First-principles data

Nb4Ni4SiGe3 (I4mm)
functional: SevenNet-0 (machine-learned potential)
cell volume per atom: 14.4 Å³/atom

γ-cesium lead triiodide (#62)
functional: r2SCAN
cell volume per atom: 46.6 Å³/atom
measured: volume 44.39 Å³/atom (293 K, diffraction)

Cd$_2$Zn$_2$STe$_3$ (#25)
functional: PBEsol
cell volume per atom: 28.4 Å³/atom

K$_2$Pu(BO$_3$)$_2$ (#166)
functional: r2SCAN
cell volume per atom: 14.0 Å³/atom

AcNbO4 (I41/a)
functional: r2SCAN
cell volume per atom: 15.3 Å³/atom

KCuS (#194)
functional: PBEsol
cell volume per atom: 20.8 Å³/atom

BeZnSnGeP4 (Ama2, #40)
functional: HSE06
cell volume per atom: 19.9 Å³/atom

La3AuN3 (P4/mmm), +2.25% uniaxial strain along [100]
functional: PET-OMAD-S (machine-learned potential)
cell volume per atom: 18.5 Å³/atom

La5YAg4 (P4/mmm)
functional: PBEsol
cell volume per atom: 27.8 Å³/atom

RbY(SO$_4$)$_2$ (#13)
functional: r2SCAN
cell volume per atom: 14.5 Å³/atom

GaAl$_3$As$_2$P$_2$ (#6), -1.5% axial strain in the [010] direction
functional: SevenNet-0+D3(BJ) (machine-learned potential)
cell volume per atom: 21.3 Å³/atom

Pb$_2$Se$_3$ (#167), under biaxial strain of +0.5% in the (0001) plane
functional: rev-vdW-DF2
cell volume per atom: 31.3 Å³/atom

RhZrSbSe$_5$ (#2)
functional: r²SCAN+rVV10
cell volume per atom: 25.5 Å³/atom

diyttrium carbide (#164)
functional: r²SCAN-L
cell volume per atom: 23.0 Å³/atom
measured: Y2C (R-3m): volume 22.71 Å³/atom (diffraction)

NH$_4$Li(NH$_3$)$_4$PNH$_2$S$_3$·NH$_3$ (#2)
functional: r²SCAN+rVV10
cell volume per atom: 9.4 Å³/atom
measured: volume 9.97 Å³/atom (diffraction)

Pt$_2$AuIn (#123)
functional: PBEsol
cell volume per atom: 16.4 Å³/atom